- Cu (Fm-3m): Activation energy for diffusion of dilute Cr impurity in Cu (Arrhenius fit over 999-1338 K, prefactor 0.337e-4 m2/s, uncertainty 3 kJ/mol): value (lab-measured) 195 kJ/mol
- TiO2 (I41/amd, powder): Enthalpy of bulk anatase minus that of bulk rutile, per mole of TiO2; positive means the change from anatase to rutile releases heat; uncertainty 0.41 kJ/mol: value (lab-measured) 2.61 kJ/mol
- ZnO (Fm-3m, rock salt to wurtzite): ZnO(rock salt) -> ZnO(wurtzite), per mole of ZnO, on heating between 300 and 500 K: value (lab-measured) -12 kJ/mol
- Ca2SiO4 (Pnma, powder, 1698 K): Enthalpy absorbed per mole of Ca2SiO4 when the orthorhombic alpha'H form turns into the hexagonal/trigonal alpha form on heating at 1425 C (positive: alpha lies higher). This is only the last step of the sequence gamma -> alpha'L -> alpha'H -> alpha, not the whole gamma-to-alpha difference: value (lab-measured) 13.305 kJ/mol
- AlNi3 (Pm-3m, polycrystal, 1575 K): Partial molar enthalpy of mixing of Al in Ni3Al with 2.0 at.% Pt replacing Ni (Ni-24.3Al-2.0Pt), at 1575 K, per mole of Al relative to pure liquid Al; negative is exothermic: value (lab-measured) -200.5 kJ/mol
- FeS (P63/mmc, powder, 298 K): Standard Gibbs energy change for tetragonal FeS (mackinawite, P4/nmm) turning into troilite (P-62c), G(troilite) minus G(mackinawite), per mole of FeS; negative means troilite is the more stable. Each of the two formation energies is uncertain by about 2 kJ/mol: value (lab-measured) -3.9 kJ/mol
- SrTiO3 (Pm-3m): Interaction parameter λ of the enthalpy of mixing of CaTiO3 with SrTiO3 in (CaxSr1-x)TiO3 solid solutions, ±2.0 kJ/mol; positive means that mixing is endothermic: value (lab-measured) 25.3 kJ/mol
- Cu (Fm-3m): Enthalpy of solution of dilute interstitial H in solid copper, per mole of H atoms relative to half an H2 gas molecule, from the Arrhenius slope of the Sieverts solubility (positive = endothermic): value (lab-measured) 37.6 kJ/mol